Simulation summary

[r²SCAN] Y₃MgAl (space group P4₂nm), wavelength: 555, thickness: 200: b* = 3, C* = 5, solar absorptance of a flat surface = 44 %, luminous transmittance in daylight (200 nm film) = 0.00 %, bandwidth of hyperbolic dispersion = 0.00 eV, reflectance difference between polarizations at 555 nm = 2 points
[r²SCAN] Hf₄TaZn₃ (space group P4/mmm): average Bader charge of Hf = 1.02 e, average Bader charge of Ta = -0.85 e, average Bader charge of Zn = -1.08 e
[r²SCAN] VMoAl (space group Cmcm): unscreened Drude ħω_p = 4.63 eV, unscreened plasma energy (minimum over polarisation directions) = 3.77 eV, lowest volume plasmon energy Ep = 20.14 eV, αs (opaque sample) = 40 %, VLT (10 nm film) = 18 %, energy width ΔE of the hyperbolic window = 0.00 eV
[r²SCAN+rVV10] Na₆Sn₂Se₇ (space group C2/c): V/N = 27.4 Å³ per atom; vs experiment: volume 28.09 Å³/atom (diffraction)
[r²SCAN] Ba₈PdPt₂In (space group P2/m): C44 = 8.4 GPa, C55 = 12.6 GPa, C66 = 8.4 GPa, C15 = 0.5 GPa, C25 = 2.9 GPa, C35 = 0.8 GPa
[HSE06] Ra2SiO4 (space group C2/m): calculated bandgap energy = 5.30 eV
[r²SCAN] Dy₃Ni₆Al₂ (space group Im3̄m): number of interstitial electrons per formula unit = 0.02
[r²SCAN+rVV10] 6R-TaSe₂: Ta 5d projected DOS at the Fermi level (states/eV per Ta atom) = 1.11, Se 4p projected DOS at the Fermi level (states/eV per Se atom) = 0.16
[HSE06] alpha-quartz SiO₂, substitutional C impurity at the O site next to a substitutional As impurity at the Si site (CO–AsSi) (remark: As_Si–C_O(+4) may not be converged; As_Si–C_O can rearrange into a lower defect; the host may rearrange around As_Si–C_O(+2); the host may rearrange around As_Si–C_O(+4)): ε(4+/2+) − Ev = 0.54 eV, Ec − ε(4+/2+) = 7.24 eV
[mBJ] BaSrBi₄O₁₂ (space group C2/m): calculated bandgap energy = 2.54 eV
[r²SCAN with HSE06 band edges] TiSn2O4 (space group P42/mbc), Sn vacancy, in the growth that favours it most (remark: further charges may be stable): formation energy E_f of the defect with charge -1 for a Fermi level at the top of the valence band = 3.14 eV, formation energy E_f of the defect with charge -2 for a Fermi level at the top of the valence band = 3.29 eV
[r²SCAN] CaAgO₂ (space group C2/m): formation energy = -1.74 eV atom⁻¹
[r²SCAN] PbMgCdO₄ (space group P4₁22): net spin moment = 0.00 μB/atom
[r²SCAN] V₁₂Pt₃Si (space group Pmmm): V/N = 13.5 Å³ per atom
[PET-MAD-S 1.6 (machine-learned potential)] Mg₂CdZnTe₄ (space group Pmm2): bulk elastic modulus = 38 GPa
[r²SCAN] Ag₂Mg(CO₃)₂ (space group C2/m): electron density-of-states effective mass = 0.53 m_0, effective density of states for electrons at T = 300 K = 9.7e+18 per cm³, gap to the next-higher conduction band = 2.78 eV, hole mass = 2.6 m_0, hole DOS effective mass = 4.7 m_0, Nv at 300 K = 2.5e+20 per cm³